weberite-type Ag₂Te₂O₇, conduction-band electrons
functional: r²SCAN+SOC
remark: The undoped crystal's own electrons and holes change the coefficient by 10 μV/K or more up to 10²⁰ per cm³ at 300 K, up to 10²⁰ at 600 K and up to 10²⁰ at 900 K, and the second set's often at heavier doping and lower temperature too. Those values hang on the overlap, and on giving electrons and holes the same relaxation time. r2SCAN can close a real gap. HSE06 gives these bands a gap of 0.65 eV
Seebeck coefficient (1e+18 cm⁻³ doping, 600 K): -82 μV/K
Seebeck coefficient (1e+19 cm⁻³ doping, 600 K): -82 μV/K
Seebeck coefficient (1e+20 cm⁻³ doping, 600 K): -82 μV/K
Seebeck coefficient (1e+21 cm⁻³ doping, 600 K): -37 μV/K

LiCa₂AgBr₆ [No. 146], +3% [11̄00] uniaxial strain
functional: PET-OMat-S (machine-learned potential)
mean atomic volume: 29.9 A^3/atom

O'3-NaNiO2 [C2/m]
functional: r²SCAN+U
modulus of elasticity in shear: 80.6 GPa
elastic modulus (E): 199 GPa
Poisson's ratio (μ): 0.24
density: 4.80 g cm⁻³
bulk modulus B: 123 GPa
A^U: 0.40
measured: density = 4.72 g/cm³ (monoclinic low-temperature form), bulk modulus = 119.6 GPa (monoclinic Jahn-Teller distorted layered, 290 K, high-pressure neutron powder diffraction)

a-B₀.₆₉Mg₀.₂₁Si₀.₁O₁.₄₄₅
functional: r²SCAN+rVV10
remark: a learned potential made the glass
compressional wave velocity: 5.41 km/s
transverse acoustic velocity: 2.94 km/s

KAgZnSe2 [Cmme]
functional: r²SCAN+rVV10
electric field gradient Vzz at Zn: -1.48 ×10²¹ V/m²
electric field gradient asymmetry η at the zinc nucleus: 0.85
magnitude of e²qQ/h at the Zn site: 4.37 MHz
highest ν_NQR(Zn): 1.18 MHz
electric field gradient Vzz at Se: 7.00 ×10²¹ V/m²
electric field gradient asymmetry η at the selenium nucleus: 0.79

MnTe2O5 [Pbcn]
functional: derived from displacements and Berry phases for the dielectric response (r²SCAN+U)
lowest polar phonon frequency: 54 cm^-1

AgAu₂Zn₆ [No. 12]
functional: DFT-r2SCAN
Im ε_inter at ħω = 3 eV: 9.3
Im ε_inter at ħω = 5 eV: 4.0

CaY₂Te₃, (010) surface slab, approximately 9 Å thick, with Mg on the outermost Ca sites
functional: DFT-PBEsol
work function Φ: 3.04 eV

V3SIBr6 [Cm]
functional: DFT-HSE06
calculated band gap Eg: 2.07 eV

bilayer BaSbSe2F
functional: r²SCAN+rVV10
remark: this method failed a lab check: normal stiffness
normal interface stiffness (Knn): 37.9 GPa/nm

SrCaAl4 [F-43m]
functional: DFT-r2SCAN
remark: metallic, and in good metals electrons carry most of the heat
bulk modulus divided by modulus of rigidity: 1.33
P-wave velocity VP: 6.18 km/s
shear sound velocity: 3.79 km/s
average sound velocity: 4.18 km/s
characteristic Debye temperature Θ: 442 K
lower limit of lattice thermal conductivity: 0.96 W/m·K

strontium aluminum niobate [No. 87], +1.2% [110] uniaxial strain
functional: DFT-PBEsol
min. optical phonon freq. at Γ (imag. as negative): -51.19 cm^-1
ε∞ (isotropic average): 4.639
mean long-wavelength refractive index: 2.154